Calculated properties

Crystal & Symmetry & Case & Theory & Remark & Result & lab value \\
\hline
C$_{20}$H$_{10}$F$_{4}$I$_{2}$N$_{4}$ & P$\bar{1}$ & - & r²SCAN+rVV10 & - & E_above_hull 371 meV/atom; E$_{coh}$ 5.18 eV/atom; density 2.25 g/cm3; formation energy per atom including spin-orbit coupling -0.104 eV/atom & - \\
WSeS on HfSe2 & - & - & r²SCAN+rVV10 with HSE06 band edges & - & barrier height for electrons going from HfSe$_{2}$ to WSeS 0.741 eV & - \\
ordered RbZnAs$_{0.5}$P$_{0.5}$ & P$\bar{6}$m2 & Ba$_{Rb}$ center, in the growth that favours it most & r²SCAN+rVV10 with HSE06 band edges & - & formation energy at the VBM for charge state +1 -0.14 eV; formation energy at the VBM for charge state 0 1.02 eV & - \\
gallium vanadate (GaVO$_{4}$) & I4$_{1}$/a & - & DFT (PBEsol) & without LO-TO splitting & highest Γ-point phonon frequency 846 cm⁻¹ & - \\
lanthanum gadolinium oxide (LaGdO$_{3}$) & P2/c & - & SevenNet-0 (machine-learned potential) & - & lowest zone-center optical phonon frequency (negative if imaginary) 49.67 cm⁻¹ & - \\
GaPt$_{4}$Sc$_{2}$Ge & Amm2 & - & r²SCAN, from the optical spectrum & - & free-carrier plasma energy 3.50 eV & - \\
HfMnRu2 & P4/mmm & - & r2SCAN meta-GGA & - & average Bader volume of Hf 12.0 Å³; average Bader volume of Mn 11.3 Å³; average Bader volume of Ru 18.8 Å³ & - \\
monoclinic indium monoselenide & - & - & r²SCAN+rVV10 & - & effective mass of electrons at an angle of 4° to the normal of the (100) plane 0.14 m_e; conduction-band effective mass along b 0.37 m_e; electron effective mass at 4° from the c axis 0.60 m_e & InSe (gamma polytype, rhombohedral, R3m): electron mass = 0.138 m_e (in the basal plane, cyclotron mass measurement) \\
BeGeAsP(110) surface & I2$_{1}$2$_{1}$2$_{1}$ & top layer P, then BeGe, from the bulk band edges & HSE06 hybrid DFT & - & surface ionisation energy 5.54 eV & - \\
Ta$_{2}$LaSi$_{2}$C & P4/mmm & - & optB86b-vdW & - & theoretical bandgap energy 0.00 eV & - \\
Fe$_{2}$O$_{5}$Te & P2$_{1}$/c & at 300 K & r²SCAN+U & - & lattice thermal conductivity 4.5 W/m·K; lattice thermal conductivity κ$_{l}$ in the absence of isotopic disorder 4.5 W/m·K; κ$_{lat}$ (grain size 100 nm) 2.9 W/m·K; phononic thermal diffusivity 1.8 mm²/s; volumetric specific heat at constant volume 2.54 MJ/(m³ K); heat-capacity-weighted anharmonic phonon linewidth as a percentage of frequency 2.2 & - \\
ordered In$_{0.5}$Al$_{0.5}$F$_{3}$ & R$\bar{3}$ & at 300 K & r2SCAN meta-GGA & - & phonon frequency at which cumulative κ$_{lat}$ reaches 50% of the total 52 cm⁻¹; phonon frequency at which cumulative κ$_{lat}$ reaches 90% of the total 171 cm⁻¹ & - \\
ZnSrBaS$_{3}$ & Pnma & - & r²SCAN+rVV10 & - & conduction-band effective mass along b 0.28 m_e; conduction-band effective mass along a 0.57 m_e; conduction-band effective mass along c 0.93 m_e & - \\
nickel(III) sulfide (Ni$_{2}$S$_{3}$) & R$\bar{3}$ & - & r2SCAN meta-GGA & - & ħω_p 1.59 eV; Fermi velocity v$_{F}$ (rms) 2.17 ×10⁵ m/s; figure of merit ρ$_{0λ}$ 45.1 ×10⁻¹⁶ Ω m²; min. plasma freq. 1.49 eV; largest principal plasma frequency 1.76 eV; best-axis ρλ 37.3 ×10⁻¹⁶ Ω m² & - \\
C15H15FN2OS & Cc & - & r²SCAN+rVV10 & - & E_above_hull 192 meV/atom; E$_{coh}$ 4.94 eV/atom; density 1.52 g/cm3 & - \\
C₃H₄AgN₃ & No. 33 & - & r²SCAN and r²SCAN+rVV10 & - & highest polar longitudinal optical phonon frequency 3262 cm⁻¹ & - \\